{"formula": "Y5Ru2Ga", "sg": "I4/mcm", "xc": "DFT-r2SCAN", "average Bader charge of Y [e]": 1.37, "average Bader charge of Ru [e]": -2.31, "average Bader charge of Ga [e]": -2.21}
{"formula": "ZrMo2SiC4", "sg": "P3m1, no. 156", "case": "biaxially strained by -0.5% in the (10-10) plane", "xc": "DFT-PBEsol", "softest optical mode frequency at q = 0 (negative if unstable) [cm^-1]": 83.72}
{"formula": "HfTiIrCu", "sg": "F-43m, no. 216", "xc": "DFT-r2SCAN", "reflectance (λ = 450 nm) [%]": 29, "reflectance (λ = 550 nm) [%]": 36, "reflectance (λ = 633 nm) [%]": 57, "reflectance (λ = 650 nm) [%]": 57}
{"formula": "NaCrSe2", "sg": "P-3m1, no. 164", "xc": "DFT-HSE06", "net magnetic moment μ [Bohr magnetons per atom]": 0.8, "experiment": "NaCrSe2 (R-3m): saturation moment per atom 0.75 μB (single crystal, in a saturating field, 2 K, SQUID magnetometry)"}